Task: estimate the r²SCAN result for tetragonal Sn₃AlNi₄La₂ (P-4m2, No. 115).
Answer: plasma frequency 3.92 eV, rms Fermi velocity 4.02 ×10⁵ m/s, resistivity times mean free path 14.1 ×10⁻¹⁶ Ω m², lowest plasma frequency 2.96 eV, highest plasma frequency 4.32 eV and resistivity times mean free path along best axis 11.3 ×10⁻¹⁶ Ω m²

Q: What does HSE06 give for monoclinic C₁₄H₁₆Cl₂N₄O₄ (C2/c, No. 15)?
A: The computed least direct gap is 4.06 eV and the computed band gap with spin-orbit coupling is 4.00 eV.

Task: estimate the r2SCAN with HSE06 band edges result for an oxygen-on-fluorine antisite (O(F)) in hexagonal BaZnBO₃F (P-6, No. 174) (in the growth that favours it most).
Answer: formation energy with Fermi level in mid gap 0.20 eV

Task: estimate the r2SCAN+rVV10 result for LaTe (P63/mmc).
Answer: states at Fermi level with spin-orbit coupling 0.62 per eV per atom

Q: What does optB86b-vdW give for cubic RhSb₃ (Im-3, No. 204)?
A: The elastic constant C33 is 181 GPa, the elastic constant C44 is 46.3 GPa and the elastic constant C66 is 46.3 GPa.

Q: What does HSE06+SOC give for positive charge carriers (holes) in monoclinic Ga₂Se₂S (Cc, No. 9)?
A: The Seebeck coefficient at 600 K (doping 1e+18 per cm³) is 672 μV/K, the Seebeck coefficient at 600 K (doping 1e+19 per cm³) is 474 μV/K, the Seebeck coefficient at 600 K (doping 1e+20 per cm³) is 279 μV/K and the Seebeck coefficient at 600 K (doping 1e+21 per cm³) is 113 μV/K.

Q: What does HSE06 give for monoclinic Sn₄PbO₉ (C2, No. 5) (remark: doubtful: the cell is unstable against strain in DFT)?
A: The bulk modulus is 87 GPa.

Task: estimate the r²SCAN result for monoclinic AgO (at 300 K).
Answer: lattice thermal conductivity within one 100 nm grain (a) 5.3 W/(m K), lattice thermal conductivity within one 100 nm grain (b) 4.1 W/(m K) and lattice thermal conductivity within one 100 nm grain (c) 6.6 W/(m K)

Task: estimate the r²SCAN result for triclinic Ag₂PAsO₆ (P-1, No. 2).
Answer: lowest optical phonon at the zone centre (negative if imaginary) 25.05 cm⁻¹, mean electronic relative permittivity 4.068 and long-wavelength refractive index (mean over directions) 2.017

Task: estimate the HSEsol result for europium iron garnet (Fe₅Eu₃O₁₂).
Answer: elastic constant C33 284 GPa, elastic constant C44 77.0 GPa and elastic constant C66 77.0 GPa
In experiments on it, the C44 is 76.2 GPa (ultrasonic velocities).

Task: estimate the r2SCAN+U+rVV10 result for monoclinic FeClF₆ (P2₁, No. 4).
Answer: mean spins with what they induce (Fe) 5 μB

Task: estimate the r²SCAN result for orthorhombic FeMn₃ (Immm, No. 71).
Answer: elastic constant (C44) 90.4 GPa, elastic constant (C55) 115 GPa and elastic constant (C66) 121 GPa

Task: estimate the r²SCAN result for rhombohedral Mg₁₇Ba₂ (R-3m, No. 166).
Answer: rms displacement at 298 K (Ba, c) 0.112 Å, rms displacement at 298 K (Ba, perpendicular to c) 0.106 Å, rms displacement at 298 K (Mg, c) 0.121 Å and rms displacement at 298 K (Mg, perpendicular to c) 0.126 Å

Q: What does r2SCANh give for triclinic Zn₈CuCa₇O₁₆ (P1, No. 1)?
A: The density is 5.00 g/cm³.

Q: What does r2SCAN shifted to the HSE06 gap give for monoclinic NiCaOTe (P2₁/m, No. 11)?
A: The refractive index at long wavelengths is 3.53, the electronic permittivity is 12.4, the refractive index at 589 nm is 3.93, the birefringence at long wavelengths is 1.375, the birefringence at 589 nm is 0.924 and the onset of direct absorption at 1 per μm is 1.54 eV.

Q: What does r²SCAN give for monoclinic FeTb₂Si₂ (C2/m, No. 12)?
A: The mean spins within spheres (Fe) is 2.42 μB.

Task: estimate the GW (G0W0@r2SCAN) result for rhombohedral LuRbO₂ (R-3m, No. 166).
Answer: computed band gap 5.8 eV

Task: estimate the r²SCAN result for a neutral nickel vacancy defect (Va(Ni)) in cubic AlVNi₂ (Fm-3m, No. 225) (Ni-rich).
Answer: defect formation energy 0.9 eV

Q: What does r2SCAN+rVV10 give for RbZnPS4 (P21/m)?
A: The quadrupole coupling size (Zn) is 14.7 MHz, the highest NQR line (Zn) is 4.20 MHz, the field gradient Vzz (P) is 1.12 ×10²¹ V/m² and the field gradient's asymmetry (P) is 0.09.

Task: estimate the r2SCAN+U result for trigonal FeAcTeO₆ (P-31c, No. 163).
Answer: sizes of spin moments (with spin-orbit coupling, Fe) 4.02 μB

Q: What does r2SCAN with HSE06 band edges give for Mg on Sc's site in Sc2S3 (P-1) (site 2i at 0.33 0.75 0.75, in the growth that favours it most)?
A: The formation energy with Fermi level in mid gap is 0.28 eV.

Q: What does Boltzmann equation in r2SCAN give for CaP (P-62m)?
A: The share of the lattice thermal conductivity that is tunnelling between modes at 300 K by the Boltzmann equation in r2SCAN is 4.36 %, the ratio of the best direction's lattice thermal conductivity to the worst's at 300 K by the Boltzmann equation in r2SCAN is 1.07, the lattice thermal conductivity in its worst direction at 300 K by the Boltzmann equation in r2SCAN is 8.36 W/(m K), the mean width of the phonons, as a share of their frequency, at 300 K by the Boltzmann equation in r2SCAN is 1.14 % and the mean lattice thermal conductivity in r2SCAN at 300 K is 8.56 W/(m K).

Task: estimate the HSE06 result for CaV2O6 (C2/m).
Answer: complexity factor of the electrons in HSE06 2.3, electron mass in HSE06, in the lightest direction 3.47 mₑ, electron mass in HSE06, in the heaviest direction 14.87 mₑ, least vertical distance from the electrons' band to the next, near its edge, in HSE06 0.01 eV, assured complexity factor of the electrons in HSE06 2.2 and assured density-of-states mass of the electrons in HSE06 7.79 mₑ

Task: estimate the HSE06 result for RbFe(SO4)2 (P-3).
Answer: computed band gap 3.7 eV